DFT (r2SCAN) gives Cl₄OW (I4, tetragonal) a cohesive energy of 4.06 eV per atom.

DFT (r2SCAN) predicts that Sc2HfNbN4 (P2/m) has a unscreened plasma energy of free electrons of 5.83 eV, a least unscreened plasma energy over polarisations of 5.00 eV, a lowest plasmon of 2.62 eV, a width of clear window above plasmon of 0.00 eV, a plasmonic quality −ε1/ε2 at 633 nm of 1.7 and a sunlight absorbed by an opaque piece of 34 %.

r²SCAN + spin-orbit coupling predicts that n-type carriers in BeSb₂Si (I4̄2d, tetragonal) (remark: The undoped crystal's own electrons and holes change the coefficient by 10 μV/K or more up to 10¹⁸ per cm³ at 600 K and up to 10¹⁹ at 900 K, and the second set's often at heavier doping and lower temperature too. Those values, of which some even have their sign reversed, hang on the gap, and on giving electrons and holes the same relaxation time. r2SCAN usually makes a gap too narrow. HSE06 gives these bands a gap of 0.73 eV) has a Seebeck coefficient at 900 K (doping 1e+18 per cm³) of 6 μV/K, a Seebeck coefficient at 900 K (doping 1e+19 per cm³) of -284 μV/K, a Seebeck coefficient at 900 K (doping 1e+20 per cm³) of -224 μV/K and a Seebeck coefficient at 900 K (doping 1e+21 per cm³) of -106 μV/K.

r²SCAN+rVV10 gives AgP₂Te₆V (P1, triclinic) a density of 5.58 g/cm³, an energy above competing phases of 99 meV/atom and a cohesive energy of 3.12 eV/atom.

DFT (r2SCAN) gives MAX-phase CGeTi₂ (101̄1) a surface energy of 2.1 J/m².

vdW-DF2 predicts that Al₃As₃GaP (Cm, monoclinic) (-1% biaxial strain in the (010) plane) has a computed smallest direct gap of 1.042 eV.

DFT (r2SCAN) predicts that tetragonal Si₂Y has a lattice constant a of 3.977 Å, a lattice constant c of 14.55 Å, a density of 4.187 g/cm³, a mean distance to the nearest neighbour of 2.582 Å, a shortest distance from Y to its first shell of neighbours of 3.057 Å and a longest distance from Y to its first shell of neighbours of 3.148 Å. In the lab, it shows a = 4.04, c = 13.42 Å (alpha-ThSi2 type) and a density of 4.39 g/cm³ (tetragonal, theoretical density).

r²SCAN+rVV10 gives H₂IKS (Pmma, orthorhombic) a band centre from the valence band top (filled shells, I 5p) of -0.44 eV.

DFT (r2SCAN) gives C₂Cl₂O₄Pb₂ (C2/m, monoclinic) a rms displacement along one axis at 0 K (Pb) of 0.040 Å, a rms displacement along one axis at 0 K (C) of 0.056 Å, a rms displacement along one axis at 0 K (O) of 0.065 Å and a rms displacement along one axis at 0 K (Cl) of 0.064 Å.

hybrid DFT (HSE06) predicts that CaSe₆Sr₅ (C2/m, monoclinic) has a computed band gap of 3.0 eV.

HSE06+BSE predicts that BiGaO₃ (Cm, monoclinic) has a refractive index at 589 nm with excitons of 2.378.

DFT (r2SCAN) gives CaO₂Sr (P4/mmm, tetragonal) a bulk over shear modulus of 1.51, a longitudinal sound speed of 6.76 km/s, a transverse sound speed of 4.01 km/s, a mean sound speed of 4.44 km/s, a Debye temperature of 529 K and a minimum lattice thermal conductivity of 1.3 W/(m K).

DFT (r2SCAN) predicts that CsF₆HPt (C2, monoclinic) has an energy above hull of 32 meV/atom, a cohesive energy of 3.52 eV/atom, a density of 4.94 g/cm³ and a formation energy with spin-orbit coupling of -1.979 eV/atom.

hybrid DFT (HSE06) gives rhombohedral Ba₂BiO₆Ta (at 15 GPa) a computed smallest direct gap of 3.298 eV. In experiments on Ba2BiO6Ta (R-3), the band gap is 3.2 eV (film, 40 nm, optical absorption).

r²SCAN+rVV10 gives Cs₃S₄Ta (Pnma, orthorhombic) a nearest neighbours (Ta–S) of 2.27 Å and a nearest neighbours (Cs–S) of 3.44 Å.

hybrid DFT (HSE06) predicts that Bi₃O₂SbSe₄ (Cm, monoclinic) has a computed band gap of 1.6 eV.

HSE06 + spin-orbit coupling gives the In₀.₁₂₅Ga₀.₈₇₅N–In₀.₀₆₂₅Al₀.₃₁₂₅Ga₀.₆₂₅N heterointerface (substrate: GaN(101̄0)) an electron barrier from the first layer into the second of 0.443 eV, a computed first layer's gap of 2.769 eV and a computed second layer's gap of 3.431 eV.

r²SCAN + spin-orbit coupling predicts that MnFeZn6 (P4/mmm) has a magnetic anisotropy constant of -0.47 MJ/m³, a magnetic anisotropy energy of -0.16 meV per magnetic atom and a spin magnetisation of 0.59 T.

r²SCAN+U+rVV10 predicts that Pb3VBr8 (R-3m) has a hole mass (in the ab plane) of 2.2 m_e and a hole mass (along c) of 6.1 m_e.

r²SCAN+rVV10 with HSE06 band edges predicts that a film of trigonal La₂O₃ (0001) on C54 RuAl₂ (001) has a valence offset (film less substrate) of -3.58 eV and a conduction offset (film less substrate) of 1.10 eV.

DFT (r2SCAN) predicts that Mo2B (P63/mmc) has a density of 8.64 g/cm³, a cohesive energy of 5.63 eV/atom and a states at Fermi level of 0.675 per eV per atom. Measurements on Mo2B (tetragonal, I4/mcm) find a density of 9.26 g/cm³.

r²SCAN and r²SCAN+rVV10 gives Ca4SnSe5 (C2/m) a static permittivity of 20.

r²SCAN+rVV10 gives NpPuI6 (C2/c) an energy of formation of -1.4 eV per atom.

r²SCAN+rVV10 predicts that NaNbO₇Se₂ (Cmc2₁, orthorhombic) has a mean Bader basin volume (Na) of 9.1 Å³, a mean Bader basin volume (Nb) of 9.0 Å³, a mean Bader basin volume (Se) of 13.5 Å³ and a mean Bader basin volume (O) of 15.1 Å³.